crystal	symmetry	case	theory	remark	result	observed
titanium chromium germanide (TiCrGe)	P-62m, #189	no spin	GGA-PBE	-	G-modulus 58 GPa; Young's modulus (Y) 156 GPa	-
Ca2Bi intermetallic	I4/mmm, #139	-	GGA-PBEsol	-	C44 20.10 GPa; isotropic Poisson ratio (VRH) 0.214; polycrystalline P-wave velocity 3.624 km/s; polycrystalline shear wave velocity 2.186 km/s; Debye temperature from elastic constants 226.4 K	-
zirconium titanium oxide (Zr3TiO8)	Pmm2, #25	-	GGA-PBEsol	-	calculated band gap 2.7 eV	-
BiMgS2Br	C2/m, #12	-	r²SCAN	-	density ρ 5.20 g/cm3; decomposition energy (negative if stable) -24 meV/atom; energy of cohesion 3.33 eV atom⁻¹	-
beryllium telluride (BeTe)	P6_3mc, #186	-	the study of doping limits (r2SCAN+rVV10, against HSE06's band edges)	-	p-type pinning energy relative to the VBM -1.07 eV; n-type pinning energy below the CBM 0.89 eV	-
cadmium mercury zinc telluride (Cd2Hg3ZnTe6)	Cm, #8	(010) facet, 20.2 Å film	r²SCAN	-	surface electron affinity χ 4.1 eV	-
InBr	Cmcm	-	HSE	-	calculated min. direct gap 1.533 eV	smallest direct gap = 2.33 eV (2 K, polarised reflection)
lithium titanium tungsten oxide (Li2TiWO6)	R3, #146	+1.2% uniaxial strain along [0001]	HSE	-	calculated band gap 4.2 eV	-
W2AgPt intermetallic	Pmm2, #25	-	GGA-PBEsol	without LO-TO splitting	highest phonon wavenumber at q = 0 (without LO–TO splitting) 210 cm^-1	-
palladium copper indium silicide (Pd4CuInSi)	P4/mmm, #123	-	r²SCAN	-	volume 15 Å³ per atom	-
LuTlPI	-	2D form, two layers, turned 180°, Tl over Lu	vdW-DF-cx	-	calculated min. direct gap 1.816 eV	-
YAu8 intermetallic	I4/mmm, #139	-	r²SCAN	-	flat-surface absorptance averaged over the solar spectrum 29 %; quasi-static Q_LSPR (−ε1/ε2) at 633 nm 1.42; reflectivity R(λ = 633 nm) 76 %; T_vis (daylight, 10 nm thick film) 44 %	-
SmRh2B2C	P4/mmm, #123	-	r²SCAN	-	density ρ 8.59 g/cm3; density of states at the Fermi level 0.322 per eV per atom	-
LiZn4As3	R-3m	-	r²SCAN	-	incompressibility 51 GPa	-
cesium zinc arsenide (CsZn4As3)	P4/mmm, #123	-	r²SCAN	-	formation enthalpy -0.4 eV atom⁻¹	-
α-LiAlO2	R-3m, #166	at 3 GPa	GGA-PBEsol	-	lowest Γ-point phonon frequency excluding acoustic modes (imaginary reported as negative) 269.9 cm^-1; directionally averaged lattice thermal conductivity κL at 300 K 27.20 W/(m K); lattice contribution to the thermal conductivity normal to the c axis at 300 K 35.15 W/(m K); phonon thermal conductivity along the c-axis at 300 K 11.31 W/(m K); directionally averaged lattice thermal conductivity at 300 K without isotope scattering 28.47 W/(m K)	LiAlO2 (P41212) at ambient pressure: thermal conductivity = 13.5 W/(m K) (300 K, experimental value quoted from Ortiz et al.)
erbium magnesium germanide (Er2MgGe2)	P4/mbm, #127	-	GGA-PBE	4f moments left out	total magnetic moment per atom 0.0 μB per atom	-
K3S3Cl	Ama2, #40	-	r²SCAN	-	electronic dielectric permittivity εel (r2SCAN meta-GGA) 2.92	-
α-Ti2O3	-	-	GGA-PBE	-	G-modulus 87 GPa; Young's modulus (Y) 229 GPa	shear modulus = 94.5 GPa
As4S4	C2/c, #15	-	r2SCAN+D4	-	total magnetic moment per atom 0.0 μB per atom	-
GeSiO4	C2221	-	vdW-DF-cx	-	calculated band gap 4.4 eV	-
LaZnBO4	I-4	-	r²SCAN	-	density ρ 5.58 g/cm3; energy of cohesion 5.94 eV atom⁻¹	-
scandium oxide (Sc2O)	I4_1/amd, #141	-	r²SCAN	-	r2SCAN resistivity of a square wire of width 8 nm at 300 K 56.2 μΩ cm	-
MnFeNi6 intermetallic	P4/mmm, #123	+2% biaxial strain in the (001) plane	RPBE	-	electronic density of states near the Fermi level (within about 0.2 eV) 0.683 states/eV per atom; spin polarization P close to the Fermi level -45.99 %; maximum local spin moment 3.491 μ_B	-
Li5V3Te7O30	P1, #1	-	r2SCAN+U	the magnetic order is undecided	largest site-resolved magnetic moment 0.78 μ_B; Js 0.00 T; FM stabilisation energy against the most favourable competing order 0.0 meV per magnetic atom	-
MgHgSeTe	P3m1, #156	-	WC	-	harmonic average of the effective mass of holes over crystal directions 0.116 m₀	-
D023-ZrGa3	I4/mmm	-	GGA-PBE	-	volume 17 Å³ per atom	-
Y4Sn3 intermetallic	I-43d, #220	-	r²SCAN	-	density ρ 5.87 g/cm3; decomposition energy (negative if stable) -2 meV/atom; energy of cohesion 4.63 eV atom⁻¹; density of states at the Fermi level 0.10 per eV per atom	-
Ge2O3Cl2	R-3, #148	-	r2SCAN+D4	-	density ρ 2.97 g/cm3	-
palladium tantalum sulfide (PdTa2S6)	C2/m, #12	-	GGA-PBE	-	formation enthalpy -0.9 eV atom⁻¹	-
RbFeSi2O6	P1, #1	-	r2SCAN+U	-	density ρ 3.09 g/cm3	-
Ca5Mn3As2F10	Cm, #8	-	r2SCAN+U	-	density ρ 3.83 g/cm3; decomposition energy (negative if stable) -17 meV/atom	-